Reported measurements

Experiments find that C9SF5 (P-1, Z = 4, 90 K, diffraction) has a volume of the conventional unit cell of 725.6 Å³.
Experiments find that CaSe (Fm-3m, Z = 4, host lattice for dilute Eu2+ doping) has a volume of the conventional unit cell of 206.4 Å³.
Experiment gives Hf6Fe16Si7 (Mg6Cu16Si7 type, Fm-3m, 116 atoms per cell, X-ray powder diffraction) a volume of the conventional unit cell of 1513 Å³.
Experiment gives Ni2P2O7 (P21/c, Z = 2, diffraction) a volume of the conventional unit cell of 229.3 Å³.
Experiment gives Po (β (A10), R-3m, hexagonal axes, 3 atoms per cell) a volume of the conventional unit cell of 110.7 Å³.
Experiments find that MgC6O14N8H14 (P-1, 43 atoms per cell, 150 K, diffraction) has a volume of the conventional unit cell of 422.7 Å³.
Experiments find that Be (β, bcc W type, Im-3m, 2 atoms per cell, high-temperature phase, stable above 1523 K) has a volume of the conventional unit cell of 16.62 Å³.
Experiment gives Na6UMo4O18 (P-1, 58 atoms per cell, diffraction) a volume of the conventional unit cell of 867 Å³.
Experiments find that C15H18S2 (P-1, 70 atoms per cell, 293 K, diffraction) has a volume of the conventional unit cell of 682.2 Å³.
Experiments find that MnP4O11 (P-1, 64 atoms per cell, diffraction) has a volume of the conventional unit cell of 826 Å³.
Experiments find that Mo3Si (A15, Pm-3n, Z = 2) has a volume of the conventional unit cell of 117.5 Å³.
Experiments find that U2Ni21B6 (Fm-3m, Z = 4) has a volume of the conventional unit cell of 1215 Å³.
Experiments find that ZnSe (zincblende, F-43m, Z = 4, 300 K) has a volume of the conventional unit cell of 181.7 Å³.
Experiment gives B5H9N (Pnma, Z = 8, 9 K, diffraction) a volume of the conventional unit cell of 937.9 Å³.
Experiment gives ScBiPd (F-43m, Z = 4, powder X-ray diffraction) a volume of the conventional unit cell of 265.5 Å³.
Experiment gives Sr2TmTaO6 (P21/c, 20 atoms per cell, diffraction) a volume of the conventional unit cell of 278 Å³.
Experiment gives AgGaO2 (R-3m, hexagonal axes, 12 atoms per cell, powder XRD) a volume of the conventional unit cell of 143.7 Å³.
Experiment gives NbMn2 (C14, P63/mmc, 12 atoms per cell) a volume of the conventional unit cell of 164.6 Å³.
Experiments find that NpCoGa5 (HoCoGa5 type, P4/mmm, 7 atoms per cell) has a volume of the conventional unit cell of 121.8 Å³.
Experiments find that MnO (rocksalt, paramagnetic, Fm-3m, 8 atoms per cell, 300 K, quoted from earlier experiment) has a volume of the conventional unit cell of 87.87 Å³.
Experiment gives LiTaO3 (ferroelectric R3c, R3c, hexagonal axes, Z = 6, 300 K, hexagonal setting, powder XRD) a volume of the conventional unit cell of 316.7 Å³.
Experiment gives Mo5SiB2 (tetragonal, I4/mcm, 32 atoms per cell) a volume of the conventional unit cell of 396.7 Å³.
Experiment gives C17H9O (C2, Z = 4, 296 K, diffraction) a volume of the conventional unit cell of 1123 Å³.
Experiment gives V2Ga5 (P4/mbm, 14 atoms per cell, diffraction) a volume of the conventional unit cell of 216.6 Å³.
Experiment gives LuOF (rhombohedral, R-3m, 18 atoms per cell, hexagonal axes) a volume of the conventional unit cell of 221.7 Å³.
Experiments find that GeCo2O4 (spinel, Fd-3m, Z = 8) has a volume of the conventional unit cell of 575.3 Å³.
Experiment gives Cr2Si2Te6 (layered rhombohedral, R-3, hexagonal axes, Z = 3, hexagonal setting, powder XRD) a volume of the conventional unit cell of 821 Å³.
Experiment gives Zn(SbO3)2 (P42/mnm, 18 atoms per cell, single crystal, X-ray diffraction) a volume of the conventional unit cell of 200.9 Å³.
Experiments find that C12H6Cl2N2OS4 (P-1, 54 atoms per cell, 293 K, diffraction) has a volume of the conventional unit cell of 716 Å³.
Experiment gives BaCuSi2O6 (I41/acd, Z = 16, diffraction) a volume of the conventional unit cell of 2218 Å³.
Experiment gives TaAgF6 (P42/mcm, Z = 2, diffraction) a volume of the conventional unit cell of 239.6 Å³.
Experiment gives K3LaP2S8 (P21/c, Z = 4, 168 K, diffraction) a volume of the conventional unit cell of 1476 Å³.